Calculated properties

At the DFT-PBEsol level, Cu2O (Pn-3m) (at 20 GPa) shows a lowest zone-center optical phonon frequency (negative if imaginary) of 47.59 cm⁻¹ and a Δn (n_e − n_o) of 0.000.

At the DFT (LDA) level, AgMo (P4/nmm) shows a N(E) within ~0.2 eV of E_F of 0.754 states/eV per atom and an average Fermi velocity of 4.063 10⁵ m/s.

According to r2SCAN, for one domain at 0 K, monoclinic Na3Dy2(BO3)3 (C2) has an absolute value of the piezoelectric charge constant d_33 along the c axis of 0.0 pC/N.

At the DFT-PBEsol level, tetragonal zirconium molybdenum carbide (ZrMoC) (I41md) (lattice fixed to that of TiMoC) shows a c-axis resistivity–mean free path product of 26.36 10⁻¹⁶ Ω m².

At the DFT-r2SCAN level, β-cuprous thiocyanate (P63mc) shows a ρ_calc of 2.98 g/cm3, a decomposition energy (negative if stable) of 286 meV per atom and a cohesive energy of 4.68 eV atom⁻¹. In the lab, CuSCN (phase not stated) shows a density of 2.846 g/cm³.

At the DFT-PBE level, cubic beryllium cobalt sulfide (BeCo2S4) (Fd-3m) shows a theoretical smallest direct band-gap energy E_g,dir of 0.35 eV.

At the DFT-PBE level, hexagonal cesium nickel iodide (CsNiI3) (P63/mmc) shows an E_f of -0.69 eV atom⁻¹.

At the DFT-r2SCAN level, tetragonal intermetallic Ti2Ni2In (P4/mbm) shows a G of 72.6 GPa and an E of 188 GPa.

At the r2SCAN with independent particles and HSE06's gap level, tetragonal intermetallic MgTi2Ir2Sn2 (I-42d) shows a maximum theoretical power conversion efficiency (PCE) of a solar absorber layer 30 nm thick of 17.3 %.

At the DFT-r2SCAN level, cubic nonacobalt octasulfide (Fm-3m) (remark: the magnetic order is undecided) shows a maximum local magnetic moment of 0.23 Bohr magnetons, a saturation magnetisation μ_0M_s of 0.00 T, a magnitude of the spin polarisation of the Fermi-level density of states of 0.0 % and an energy advantage of parallel spin alignment over the best alternative arrangement of 0.0 meV per magnetic atom.

According to G0W0 from r2SCAN, orthorhombic lithium metatitanate (Imm2) has a minimum direct G0W0 band gap (r2SCAN starting point) of 4.93 eV and an energy of the minimum direct gap above E_g in r²SCAN-based G₀W₀ of 0.13 eV.

According to PBE0, B1 calcium monoselenide ((001) in-plane biaxial strain of -1%) has a theoretical energy gap of 3.58 eV. In experiments on unstrained CaSe (Fm-3m), the band gap is 3.85 eV.

At the DFT-r2SCAN level, tetragonal Mg2SiS4 (I-42m) shows a ρ_calc of 2.08 g/cm3 and a cohesive energy of 4.12 eV atom⁻¹.

According to isotropic Eliashberg theory in PBEsol, rocksalt indium monoarsenide has a superconducting critical temperature T_c from the isotropic Eliashberg equations of 6.2 K.

At the DFT-r2SCAN level, elpasolite Rb2NaYF6 (Fm-3m) shows a ρ_calc of 3.83 g/cm3 and a cohesive energy of 4.78 eV atom⁻¹.

According to DFT-r2SCAN, MgSiO3 (R-3c) (remark: doubtful: it includes the strain energy of another functional's geometry) has an E_f of -2.72 eV atom⁻¹. When MgSiO3 (enstatite (orthorhombic), Pbca) is measured, the formation enthalpy is -1545.6 kJ/mol (298.15 K).